Calculated properties

| compound | symmetry | system | method | result | observed |
|---|---|---|---|---|---|
| BiSbSeTe2 | R3m | freestanding sheet, thickness of 2 layers | PBE+D3(BJ) | energy of cleavage 0.45 J m-2 | - |
| B2NP | P-4m2 | - | PBEsol | lowest zone-center optical phonon frequency (negative if imaginary) 256.3 cm^-1 | - |
| RbNaZn2P2 | Pmma | - | r2SCAN, of the electrons alone, at long wavelengths | refractive index anisotropy (Δn) 0.806; optical refractive index 2.707 | - |
| LiSn(NH2)3 | P21/c | - | the Bethe-Salpeter equation (on r2SCAN's bands) | total oscillator strength per unit volume of the lowest-energy bright exciton 2.35 per nm³; energy of the lowest singlet exciton relative to the lowest triplet 672.4 meV; oscillator strength of the first bright exciton along its strongest polarization direction 7.1 per nm³; Eb^BSE (lowest singlet exciton) 0.794 eV; splitting between the lowest singlet and the lowest bright exciton 0.000 meV; energy difference ΔE between the first non-dark singlet state and the lowest singlet state 0.000 meV | - |
| Gd2MgSb4 | P-4m2 | - | r2SCAN+rVV10 | density 6.93 g/cm³; decomposition energy ΔEd (compound minus competing phases) 43 meV/atom; cohesive energy (E_coh) 3.93 eV per atom; DOS at EF 0.22 per eV per atom | - |
| RhBe (B2) (Be richness: 0.7) | - | - | PBE | ⟨Φ⟩ 4.24 eV; average surface stress -0.647 N/m | - |
| KNaHfO3 | C2/c | - | r²SCAN | calculated minimum direct band gap 4.34 eV | - |
| Ag3Au5S4 | P2/m | - | PBEsol | density 9.50 g/cm³ | - |
| vacancy-ordered double perovskite Cs2PbCl6 | Fm-3m | - | r2SCAN+U | density 3.86 g/cm³; decomposition energy ΔEd (compound minus competing phases) -69 meV/atom | - |
| Ge2SeS | P21/m | - | HSE06+D3 | E_form -0.28 eV per atom | - |
| A15 Mo3Ga | Pm-3n | - | PET-OMAD-S (machine-learned potential) | polycrystalline shear modulus in the Voigt-Reuss-Hill approximation 122.3 GPa; Hill Young's modulus EH 311.8 GPa; single-crystal elastic constant C11 444.1 GPa; single-crystal elastic constant C12 124.2 GPa; single-crystal elastic constant C44 102.1 GPa; νH 0.275 | - |
| BaMgBi2 | I4/mmm | - | r²SCAN | net magnetic moment μ 0.00 μ_B/atom | - |
| LiYS2 | R-3m | - | PBEsol | K0 53 GPa | - |
| WMo3N4 | P-3m1 | neutral antisite tungsten on the molybdenum sublattice (site 1 of 2), 32-atom host supercell | LDA | density of states within about 0.4 eV of the Fermi energy 0.400 states/eV per atom | - |
| CsErZnTe3 | Cmcm | - | PBEsol, harmonic | highest phonon frequency calculated with PBEsol 193 cm^-1; most negative phonon frequency (PBEsol, 0 if no imaginary modes) 0 cm^-1; lowest Γ-point optical phonon frequency (PBEsol, negative if imaginary) 25 cm^-1; Cs-projected mean phonon frequency from PBEsol 50 cm^-1; PBEsol rms displacement of Cs along one axis at 298 K 0.173 Å; PBEsol rms displacement of Cs along one axis at 0 K 0.053 Å | - |
| K2NiF6 | Fm-3m | - | HSE06 | net magnetic moment μ 0.00 μ_B/atom | - |
| GdNbVN4 | Amm2 | - | r²SCAN | shear modulus G 136 GPa; elastic modulus 335 GPa | - |
| LiV2H6 | I4/mmm | - | r²SCAN | E_form -0.30 eV per atom | - |
| TiTaRu2 | Fm-3m | - | PBEsol with the coupling to phonons | Sommerfeld coefficient 13.04 mJ/(mol K²) | - |
| LiInS2 | Pna21 | - | HSE06+D3 | calculated minimum direct band gap 3.47 eV; density 3.57 g/cm³ | band gap = 3.56 eV (298 K), density = 3.52 g/cm³ (single crystal, as-grown, yellowish) |
| Y3AlO6 | R3 | zinc atom occupying an aluminum lattice site, substituted fraction x = 1/4 | PBEsol | net spin magnetization integrated over the cell 0.999 μB; highest spin magnetic moment among all atomic sites 0.112 μB | - |
| In(NO3)2F | P-1 | - | r2SCAN+rVV10 | density 3.34 g/cm³; decomposition energy ΔEd (compound minus competing phases) 8 meV/atom; cohesive energy (E_coh) 3.89 eV per atom | - |
| La2NiRhO6 | C2/m | - | r2SCAN+U | density 7.27 g/cm³; decomposition energy ΔEd (compound minus competing phases) 10 meV/atom; DOS at EF 0.08 per eV per atom | - |
| LiMnO2 | P21 | - | r2SCAN+U+rVV10 | V/N 9.3 Å³/atom | LiMnO2 (Pmmn): volume = 9.17 Å³/atom (diffraction) |